Task: estimate the r2SCAN+U result for orthorhombic RbSrMnO4 (P2_12_12_1).
Answer: theoretical least direct gap 2.07 eV

Task: estimate the HSE06 result for AlVTe2O8 (P21/c).
Answer: theoretical least direct gap 3.94 eV, theoretical band gap with spin-orbit coupling 3.93 eV and theoretical least direct gap with spin-orbit coupling 3.93 eV
In the lab, it shows a band gap of 2.9 eV (UV-vis diffuse reflectance).

Task: estimate the HSE06 result for Cs2SeCl4 (I4/mmm).
Answer: theoretical least direct gap 3.48 eV and theoretical band gap with spin-orbit coupling 3.44 eV

Task: estimate the HSE06 result for rhombohedral AlSiAs (R3m).
Answer: theoretical least direct gap 2.21 eV

Task: estimate the HSE06+D3 result for HgGaGeI (Pmma).
Answer: theoretical least direct gap 1.13 eV, theoretical band gap with spin-orbit coupling 1.09 eV, density 6.39 g/cm³ and energy above competing phases 134 meV/atom

Task: estimate the r²SCAN result for alpha-CsSO2F (Pnma).
Answer: theoretical least direct gap 5.00 eV

Q: What does HSE06 give for tetragonal BaCa2EuSb2O (I4mm)?
A: The theoretical least direct gap is 0.76 eV.

Task: estimate the HSE06 result for CePdCl6 (P-1).
Answer: theoretical least direct gap 1.95 eV and theoretical band gap with spin-orbit coupling 1.86 eV